Task: estimate the r²SCAN result for BaIn2O4 in Fd-3m.
Answer: maximum phonon frequency ω_max at the Gamma point (no NAC) 597 1/cm, wavenumber of the most intense infrared absorption band 324 1/cm, fraction of the total IR intensity in the strongest line 79 %, integrated intensity of the strongest infrared band 3479 km/mol per formula unit and ΣI_IR/V (all modes) 39.32 km/mol per Å³

Task: estimate the PBE result for GaZr4Se8 in F-43m.
Answer: mass density 5.43 g/cm3, decomposition energy (negative if stable) 47 meV atom⁻¹, cohesive energy of the solid 4.93 eV per atom and electronic density of states at the Fermi level N(E_F) 0.49 per eV per atom

Task: estimate the r²SCAN result for Na2CdF4 in I-42d.
Answer: E_f -2.73 eV per atom

Q: What does r²SCAN give for LaRu2GeAs in I4mm?
A: The bulk resistivity at room temperature is 27.3 uOhm cm.

Experiment gives unstrained MgH2 (P42/mnm) a volume of 10.27 Å³/atom (diffraction).
Task: estimate the AM05 result for tetragonal MgH2 (+1% [110] uniaxial strain).
Answer: V/N 10.3 Å3/atom

Q: What does r²SCAN give for MgRhSb in Pnma?
A: The mass density is 7.30 g/cm3, the decomposition energy (negative if stable) is 101 meV atom⁻¹, the cohesive energy of the solid is 3.74 eV per atom and the electronic density of states at the Fermi level N(E_F) is 0.36 per eV per atom.

In experiments on ScB2 (P6/mmm), the bulk modulus is 196 GPa (powder, high-pressure X-ray diffraction).
Task: estimate the PET-OMAD-S (machine-learned potential) result for AlB2-type ScB2 in P6/mmm.
Answer: bulk modulus 178 GPa

In the lab, Na3CrF6 (P21/c) shows a volume of 12.39 Å³/atom (diffraction).
Q: What does PBE give for monoclinic Na3CrF6?
A: The V/N is 12.9 Å3/atom.